DFT results

When LaNiO3 (R-3c) is measured, the band gap is 0 eV (a metal, no gap) and the Sommerfeld coefficient is 11.7 mJ/(mol K²) (on a single crystal). PBEsol+DMFT at 600 K, paramagnetic gives the lanthanum nickel oxide LaNiO3 [Pnma] (double counting: following, kelvin: 600) a DMFT-calculated electronic gap of the paramagnet of 0.0 eV, a ratio of the DMFT effective mass to the band mass of 2.8, a Sommerfeld coefficient γ per formula unit from DMFT of 11.3 mJ/(mol K²), a largest persistent on-site moment along one axis in the paramagnetic DMFT solution of 0.6 Bohr magnetons and a largest unscreened (instantaneous) local moment along one axis within DMFT of 1.38 Bohr magnetons.

Measurements on GaNi3 (Pm-3m) find a band gap of 0 eV (Cu3Au type, a metal, no gap) and a Sommerfeld coefficient of 24 mJ/(mol K²) (Cu3Au type). PBEsol+DMFT at 600 K with a fixed double counting, paramagnetic gives γ′-GaNi3 a DMFT-calculated electronic gap of the paramagnet of 0.0 eV, a ratio of the DMFT effective mass to the band mass of 1.7, a Sommerfeld coefficient γ per formula unit from DMFT of 22.6 mJ/(mol K²), a largest unscreened (instantaneous) local moment along one axis within DMFT of 1.01 Bohr magnetons and a largest persistent on-site moment along one axis in the paramagnetic DMFT solution of 0.2 Bohr magnetons.

In the lab, MoSr2O4 (I4/mmm) shows a band gap of 0 eV (a metal, no gap) and a Sommerfeld coefficient of 11.97 mJ/(mol K²) (below 10 K, by heat-pulse calorimetry, on a polycrystal). PBEsol+DMFT at 600 K with J = 0.26 eV, paramagnetic gives Ruddlesden-Popper MoSr2O4 (j: 0.26, double counting: following, kelvin: 600) a DMFT-calculated electronic gap of the paramagnet of 0.0 eV, a ratio of the DMFT effective mass to the band mass of 1.5, a Sommerfeld coefficient γ per formula unit from DMFT of 10.8 mJ/(mol K²), a largest persistent on-site moment along one axis in the paramagnetic DMFT solution of 0.5 Bohr magnetons and a largest unscreened (instantaneous) local moment along one axis within DMFT of 1.68 Bohr magnetons.